Computed values

Q: What does DFT-PBEsol give for Ac2HfN2Se2 [I4/mmm] (remark: doubtful)?
A: The static dielectric constant is 138.4.

Q: What does r2SCAN+D3(BJ) give for MgLa2SnO6 [R-3]?
A: The static dielectric constant is 37.4.
Experiment gives MgLa2SnO6 (P21/c) a static permittivity of 19.7 (powder, Hakki-Coleman microwave resonator).

Task: estimate the DFT (r2SCAN) result for Ca4Bi2O9 [P-3c1].
Answer: static dielectric constant 11.1

Task: estimate the r2SCAN+D3(BJ) result for RbNa2H3 [Immm].
Answer: static dielectric constant 7.8

Task: estimate the r2SCAN+D3(BJ) result for HfGe5N8 [I-4].
Answer: static dielectric constant 15.2

Q: What does DFT-PBEsol give for hexagonal perovskite Ba5Nb4O15?
A: The static dielectric constant is 64.1.
In experiments on it, the static permittivity is 40 (ceramic, at microwave frequencies).

Task: estimate the DFT-PBEsol result for Mg2TaN3 [C2/c].
Answer: static dielectric constant 22.4

Task: estimate the r2SCAN and r2SCAN+rVV10 result for In2S5 [Cc].
Answer: static dielectric constant 21.6

Q: What does r2SCAN and HSE06 give for Ba2PrRuO6 [C2/m]?
A: The static dielectric constant is 27.4.

Task: estimate the r2SCAN+U and HSE06 result for Mg14ZnVO16 [Pmmm].
Answer: static dielectric constant 10.3

Q: What does r2SCAN+rVV10, with HSE06's ε∞ give for Gd3InO6 [Ia-3]?
A: The static dielectric constant is 12.7.

Task: estimate the DFT (r2SCAN) result for SrBi2ZrO6 [R3] (at 8 GPa).
Answer: static dielectric constant 30.7

Q: What does DFT-PBEsol give for BaTe [Pm-3m] (-1% biaxial strain in the (001) plane) (remark: doubtful)?
A: The static dielectric constant is 27.9.

Q: What does r2SCAN and r2SCAN+rVV10 give for Rb2TeSe4 [C2/m]?
A: The static dielectric constant is 14.3.

Q: What does r2SCAN and r2SCAN+rVV10 give for Cs2PdAs2 [Cmcm]?
A: The static dielectric constant is 11.3.

Q: What does r2SCAN, with HSE06's ε∞ give for Mg2In3CrS8 [R-3m]?
A: The static dielectric constant is 10.8.

Task: estimate the r2SCAN and r2SCAN+rVV10 result for Sb2TeS2 [R3m].
Answer: static dielectric constant 217.0

Task: estimate the r2SCAN+U and HSE06 result for Dy2V2O7 [Fd-3m].
Answer: static dielectric constant 157.0

Task: estimate the r2SCAN+rVV10 result for ScInSe2 [R-3m].
Answer: static dielectric constant 41.1

Q: What does r2SCAN+D4 give for Cs3K2LiSb2 [R-3m]?
A: The static dielectric constant is 12.8.

Q: What does DFT (r2SCAN) give for RbNaTiO3 [C2/c]?
A: The static dielectric constant is 9.9.

Q: What does DFT (r2SCAN) give for Al3Ga5Si4O20 [P1]?
A: The static dielectric constant is 8.2.

Task: estimate the r2SCAN+D3(BJ) result for CsNO3 [Pmmn].
Answer: static dielectric constant 5.4
Experiment gives CsNO3 (phase not stated) a static permittivity of 8.3 (single crystal, along c, 298 K, at 500 kHz).

Q: What does DFT (r2SCAN) give for SrPdH4 [Immm] (+4.5% shear strain between [001] and [100])?
A: The static dielectric constant is 11.4.

Task: estimate the DFT (r2SCAN) result for BeZn2S3 [Imm2].
Answer: static dielectric constant 8.2

Task: estimate the DFT (r2SCAN) result for Cs2AsBr5 [I4mm].
Answer: static dielectric constant 7.0

Task: estimate the DFT (r2SCAN) result for YFCl2 [C2/c].
Answer: static dielectric constant 10.2

Task: estimate the r2SCAN+U and HSE06 result for Ag3Mn(PO4)2 [P-1].
Answer: static dielectric constant 11.6

Q: What does r2SCAN and PBEsol+U give for Ca3IrO6 [P21/c]?
A: The static dielectric constant is 20.3.

Q: What does r2SCAN and r2SCAN+rVV10 give for MgGaAlSe4 [I-4]?
A: The static dielectric constant is 8.1.

Q: What does DFT-PBEsol give for Rb2MgHgF6 [Fm-3m]?
A: The static dielectric constant is 9.8.

Q: What does r2SCAN and r2SCAN+rVV10 give for Ca4GeSe5 [I4]?
A: The static dielectric constant is 25.2.